DFT results

We ran DFT (LDA) on Ba₃CdF₈ [Pm3̄m, no. 221] (remark: doubtful) and found that its hole mass (harmonic mean over directions) is 2.818 m_e.
We ran DFT-HSE06 on CaC2-II [C2/c] and found that its calculated band gap is 3.3 eV.
We ran DFT-PBEsol on SrMoS₄ [I4₁/a, no. 88] and found that its hole mass (harmonic mean over directions) is 1.135 m_e, its shear modulus (Hill average) is 10.38 GPa, its Young's modulus (Hill average) is 28.54 GPa, its elastic constant C11 is 57.23 GPa and its elastic constant C12 is 30.93 GPa.
We ran AFQMC on cohesion (against r²SCAN) on Li2BeSiO4 [C2221] and found that its correction by AFQMC to the cohesive energy is 0.00 eV per atom.
When Cs2KBiF6 [I4/m] is calculated with DFT-r2SCAN, the density is 4.76 g/cm³, the energy above competing phases is -18 meV/atom and the cohesive energy is 3.84 eV/atom.
We ran DFT-PBE on AlN and found that its lowest optical phonon at the zone centre (negative if imaginary) is 237.0 cm⁻¹.
When Li₃NbO₄ [Pmn2₁, no. 31] is calculated with PBE0, the energy of formation is -2.5 eV per atom.
When Rb₄SnSeCl₄ [P2₁/m, no. 11] is calculated with r²SCAN+rVV10, the density is 3.33 g/cm³, the energy above competing phases is 57 meV/atom and the cohesive energy is 3.34 eV/atom.
We ran DFT-r2SCAN on TaCo₂Ni [C2/m, no. 12] and found that its largest atomic moment is 1.07 μB, its magnetisation is 0.32 T, its size of the spin polarisation at Fermi level is 24 % and its lead of parallel spins over the best other order is 16 meV per magnetic atom.
We ran DFT-PBE on GaSb and found that its volume is 30 Å³ per atom.
When ZrPdAgIn [F4̄3m, no. 216] is calculated with DFT-r2SCAN, the volume is 18 Å³ per atom.
We ran DFT-r2SCAN on Ba4Mg3Ge20 [Pm-3n] and found that its energy of formation is -0.3 eV per atom.
When AlBN₂ [R3m, no. 160] (+2% biaxial strain in the (0001) plane, other dimensions held) is calculated with DFT-r2SCAN (remark: doubtful), the hole mass (harmonic mean over directions) is 0.634 m_e.
When AlB2-type TiB₂ (-2.4% uniaxial strain along [1-100]) is calculated with DFT-PBEsol, the lattice constant a is 2.965 Å, the lattice constant c is 3.202 Å, the density is 4.674 g/cm³, the mean distance to the nearest neighbour is 1.916 Å, the shortest distance from Ti to its first shell of neighbours is 2.333 Å and the longest distance from Ti to its first shell of neighbours is 2.361 Å. Experimentally, unstrained TiB2 (AlB2 type, P6/mmm) has a density of 4.52 g/cm³ (X-ray density). Experimentally, unstrained TiB2 (hexagonal, P6/mmm) has a = 3.026 Å.
We ran r²SCAN+rVV10 on rhombohedral FeF₃ [R3̄c, no. 167] and found that its lead of parallel spins with both orders on one structure is -187.7 meV per magnetic atom, its change of the lead of parallel spins for each 1% more volume is -1.31 meV per magnetic atom, its excess volume of parallel spins over the opposed order is -1.38 %, its size of the moments with parallel spins over that in the opposed order is 1.02, its share of the antiparallel order's lead that 1% more volume takes away is -0.7 % and its lead of the antiparallel order, with both orders on one structure is 188 meV per magnetic atom.
When RbNbO2 [P63/mmc] is calculated with r²SCAN+rVV10, the density is 6.49 g/cm³, the energy above competing phases is 88 meV/atom and the cohesive energy is 5.57 eV/atom.
We ran DFT-r2SCAN on Li₃AsF₆ [P1̄, no. 2] and found that its density is 3.06 g/cm³, its energy above competing phases is 45 meV/atom and its cohesive energy is 4.05 eV/atom.
When Ba₃MgS₄ [Pm3̄m, no. 221] is calculated with DFT-PBE, the mean electron mass is 0.17 electron masses.
When LiCuGeS₃ [Cmc2₁, no. 36] is calculated with DFT-HSE06, the calculated least direct gap is 0.57 eV.
When La₂MgSb₄ [P4̄m2, no. 115] is calculated with r²SCAN+rVV10, the calculated band gap is 0.0 eV.
We ran HSE06 with charge correction, and PBE+U band edges corrected to HSE06 on Hg in GaN and found that its level above the valence edge is 0.9975 eV.
We ran DFT-PBEsol on CuAu-ordered GaAlN2 [P-4m2] and found that its calculated widest gap near the Fermi level is 2.595 eV and its calculated gap between filled and empty levels is 2.595 eV.
We ran DFT-PBEsol on FeSeS [P2/m, no. 10] (1 + 1 superlattice) and found that its density is 6.347 g/cm³, its mean distance to the nearest neighbour is 2.255 Å, its lattice constant a is 4.580 Å, its lattice constant b is 3.452 Å, its lattice constant c is 5.530 Å and its β of the conventional cell is 92.54 °.
When Ca₃CdO₄ [Pm3̄m, no. 221] is calculated with DFT-PBEsol, the bulk modulus is 121 GPa.
When RbCu4S4 [P-3m1] is calculated with DFT-PBE, the density is 4.54 g/cm³, the energy above competing phases is 35 meV/atom, the cohesive energy is 3.38 eV/atom and the states at Fermi level is 0.27 per eV per atom.
We ran r²SCAN+rVV10 on InGaSeS [P6̄m2, no. 187] and found that its volume is 25 Å³ per atom.
When rock-salt ErP is calculated with DFT-r2SCAN (remark: 4f moments left out), the net moment is 0.0 μB per atom.
When Ta₄W₂OsSi₂ [I4/mcm, no. 140] (no spin) is calculated with DFT-PBE, the density is 15.15 g/cm³, the cohesive energy is 7.72 eV/atom and the states at Fermi level is 0.55 per eV per atom.
We ran DFT-HSE06 on AgSbSe₂ [Cmc2₁, no. 36] and found that its calculated least direct gap is 1.59 eV.
We ran DFT-r2SCAN on scheelite-type SrMoO₄ (remark: without LO-TO splitting) and found that its top optical phonon is 902 cm⁻¹. When SrMoO4 (I41/a) is measured, the highest zone-centre phonon is 887 cm⁻¹ (powder, Raman).
We ran DFT-r2SCAN on orthorhombic BeSiN₂ and found that its strongest infrared line between 770 and 1250 cm⁻¹ is 783 cm⁻¹, its share of the strongest infrared line between 770 and 1250 cm⁻¹ in the strength of all is 16 %, its strength of the strongest infrared line between 770 and 1250 cm⁻¹ is 727 km/mol per formula unit and its strength per volume of all the infrared lines between 770 and 1250 cm⁻¹ is 65.24 km/mol per Å³.
We ran HSE06@PBE on anatase-type ZrO₂ [I4₁/amd, no. 141] and found that its calculated band gap is 5.9 eV. Measurements on ZrO2 (phase not stated) find a band gap of 5.8 eV (gate oxide).